DFT results

HSE06 hybrid DFT predicts that Cu3AgZn2Si2Te8 in C2 (+0.5% biaxial strain in the (010) plane) has a calculated band gap of 1.01 eV.
r2SCAN with HSE06's shift gives Sn0.36In0.34Hf0.3O1.83 glass (remark: a learned potential made the glass) a refractive index at 633 nm of 2.058.
r2SCAN meta-GGA gives Al3B5N5P3 in #156 a density of states within about 0.4 eV of the Fermi level of 0.280 states/eV per atom.
rev-vdW-DF2 gives 1T-hafnium diselenide in #164 (at 3 GPa) (remark: without LO-TO splitting) a highest zone-center phonon of 225 cm⁻¹.
r2SCAN meta-GGA predicts that Rh4InAs3 in #44 has an absorption of a small sphere in water (400 to 700 nm) of 14 μm²/μm³ and an absorption of a small sphere in water (700 to 1350 nm) of 4.4 μm²/μm³.
r2SCAN shifted to the HSE06 gap predicts that Bi2RuO6 in C2/m has a refractive index at 589 nm (along b) of 2.99, a refractive index at 589 nm (at 7° from c) of 2.87 and a refractive index at 589 nm (nearly perpendicular to the bc plane) of 3.30.
TASK gives tolovkite (IrSbS) a calculated band gap of 1.94 eV.
MN12-SX predicts that Sc2GeS4 in #166 (on the lattice of Sc2GeSe4) has a calculated band gap of 0.00 eV.
HSE06 with spin–orbit coupling predicts that CaCd2Sb2 in #164 has a undoped Seebeck coefficient (300 K) of -246 μV/K, a undoped Seebeck coefficient (600 K) of -203 μV/K and a undoped Seebeck coefficient (900 K) of -152 μV/K.
r2SCAN meta-GGA predicts that La2Ni4PdP3 in #115 has a permittivity at 633 nm (ε1) of 0.94 and a permittivity at 633 nm (ε2) of 16.
r2SCAN+rVV10 gives C14H12ClN5 in #2 an elastic constant (C44) of 7.4 GPa, an elastic constant (C55) of 7.2 GPa, an elastic constant (C66) of 9.4 GPa, an elastic constant (C14) of 0.6 GPa, an elastic constant (C15) of 0.9 GPa and an elastic constant (C16) of -1.5 GPa.
r2SCAN meta-GGA predicts that Zn4CO in #6 has a formation energy of -0.44 eV per atom.
r2SCAN+rVV10 predicts that CsRbHgBr4 in #11 has an energy above hull of 7 meV/atom, a cohesive energy of 2.59 eV/atom, a density of 4.70 g/cm³ and a formation energy with spin-orbit coupling of -1.411 eV/atom.
PET-OMat-S (machine-learned potential) predicts that SrAg2PbCl6 in #148 has a formation energy of -1.42 eV per atom.
r2SCAN meta-GGA predicts that gamma-zinc phosphate has a distance to the next valence band of 0.11 eV.
r2SCAN meta-GGA gives La2Au3Zn4Ge in #115 a quadrupole coupling size (Ge) of 56.9 MHz and a highest NQR line (Ge) of 9.49 MHz.
r2SCAN meta-GGA gives half-Heusler ZrIrAs(1 1 0) a surface energy of 1.81 J/m².
DFT (PBEsol) predicts that simple cubic antimony has a volume of 28.8 Å³ per atom. As measured, Sb (Pm-3m) has a volume of 31.55 Å³/atom (diffraction).
DFT (PBEsol) predicts that Mo4SiC2P in #187 (remark: without LO-TO splitting) has a highest zone-center phonon of 626 cm⁻¹.
DFT (PBEsol) gives RhPdCuAl in #216 (at 6 GPa) a lowest optical phonon at the zone centre (negative if imaginary) of 189.6 cm⁻¹.
r2SCAN+rVV10 predicts that La6S5 in #12 has an elastic constant (C46) of 19.3 GPa.
DFT (PBEsol) predicts that the (010) surface of La2SnSb in Cmcm has a work function of 3.87 eV.
r2SCAN meta-GGA predicts that Nb12MoIn3 in Pmmm has a field gradient Vzz (Mo) of -1.23 ×10²¹ V/m², a field gradient's asymmetry (Mo) of 0.19, a quadrupole coupling size (Mo) of 0.654 MHz and a highest NQR line (Mo) of 0.195 MHz.
HSE06 hybrid DFT gives NiZnAs in #129 a volume of 14.3 Å³ per atom.